| Compound | Space group | Case | Method | Remark | Result | measured |
|---|---|---|---|---|---|---|
| Cu2TeBr6 | R-3 | ε_[1-100] = -1.2%, uniaxial | DFT (LDA) | - | calculated smallest direct gap 1.401 eV | - |
| Kr | Fm-3m | pressure: 3 GPa | HSE06+D3 | - | calculated smallest direct gap 8.940 eV | Kr (solid, Fm-3m) at ambient pressure: band gap = 11.7 eV |
| magnesium lead beryllium telluride Mg2PbBe2Te5 | R3m | - | DFT-HSE06 | - | calculated smallest direct gap 1.785 eV | - |
| BaBiS2F(1 0 1) surface | P4/nmm | slab thickness = 11.8 Å | DFT-HSE06 | - | calculated smallest direct gap 0.837 eV | - |
| Y2ScInN4 | P4/mmm | +3% biaxial strain in the (001) plane, other dimensions held | HSEsol | - | calculated smallest direct gap 0.318 eV | - |
| La2Y2O4I3Br | I4mm | lattice fixed to that of La2Bi2O4I3Br | GW (G0W0 from HSE06) | - | calculated smallest direct gap 5.643 eV | - |
| lithium lutetium platinum germanide LiLuPtGe | F-43m | lattice fixed to that of LiLuNiGe | DFT-HSE06 | - | calculated smallest direct gap 1.859 eV | - |
| clausthalite (PbSe) | - | under biaxial strain of +2.4% in the (110) plane | DFT-PBEsol | doubtful: the gap is so narrow that the bands may be crossed or inverted | calculated smallest direct gap 0.235 eV | unstrained PbSe (rocksalt, Fm-3m): smallest direct gap = 0.29 eV (300 K) |
| lanthanum yttrium scandium oxide La2YScO6 | P-6m2 | ε_[0001] = -2%, uniaxial | DFT-HSE06 | - | calculated smallest direct gap 3.036 eV; energy relative to the unstrained cell 8.404 meV/atom; uniaxial stress, positive in tension -6.770 GPa | - |
| zinc arsenide ZnAs2 | I4_122 | - | DFT-r2SCAN | - | calculated smallest direct gap 1.112 eV | ZnAs2 (P21/c): band gap = 0.92 eV |
| hafnium sulfide HfS2 | Pa-3 | - | HSE06+D3 | - | calculated smallest direct gap 1.506 eV; energy relative to the Fd-3m structure 283.7 meV/atom | - |
| chalcopyrite MgSiP2 | - | ε_[100] = +0.5%, uniaxial | DFT-HSE06 | - | calculated smallest direct gap 1.983 eV; hole mass (harmonic mean over directions) 0.354 m_e; median energy of the optical transitions 5.623 eV; energy relative to the unstrained cell 0.129 meV/atom; uniaxial stress, positive in tension 0.407 GPa | unstrained MgSiP2 (chalcopyrite, I-42d): band gap = 2.03 eV (298 K, pseudodirect, E perpendicular to c, photoconductivity) |
| Y2VPO8 | I-4m2 | - | DFT (LDA) | - | calculated smallest direct gap 2.924 eV | - |
| Al7N2P5 | R3m | - | DFT-r2SCAN | - | calculated smallest direct gap 0.665 eV | - |
| ZnMoN2 | P63/mmc | +1.5% biaxial strain in the (10-10) plane | AM05 | doubtful: the gap is so narrow that the bands may be crossed or inverted | calculated smallest direct gap 1.438 eV | - |
| Ag2VPO6 | C2/m | at 6 GPa | vdW-DF-cx | - | calculated smallest direct gap 1.785 eV | - |
| CuBSSe | Cc | pressure: 8 GPa | DFT-HSE06 | - | calculated smallest direct gap 2.186 eV; hole mass (harmonic mean over directions) 0.362 m_e | - |
| lithium lanthanum oxide LiLaO2 | R-3m | - | DFT-r2SCAN | - | calculated smallest direct gap 3.895 eV | - |
| lithium cadmium gallium telluride LiCdGaTe3 | Cm | - | DFT (LDA) | - | calculated smallest direct gap 0.727 eV | - |
| Ba3SSe2 | P-3m1 | - | GW (G0W0 from r²SCAN) | - | calculated smallest direct gap 3.658 eV | - |
| 2H-WS2 | P6_3/mmc | under +3.6% shear between [11-20] and [1-100] | rev-vdW-DF2 | - | calculated smallest direct gap 1.894 eV | WS2 (P63/mmc): smallest direct gap = 1.97 eV (roughly, as the A exciton's energy, at an unstated temperature, by spectroscopic ellipsometry, on exfoliated multilayer flakes) |
| Ba2AlNbO6 | Fm-3m | +2% biaxial strain in the (111) plane, other dimensions held | mBEEF | - | calculated smallest direct gap 3.435 eV | - |
| titanium tin oxide TiSnO4 | I-4m2 | under biaxial strain of +3% in the (001) plane | M08-HX | - | calculated smallest direct gap 7.554 eV | - |
| Ca2H2BrI | P4mm | - | r²SCAN+D3(BJ) | - | calculated smallest direct gap 4.154 eV | - |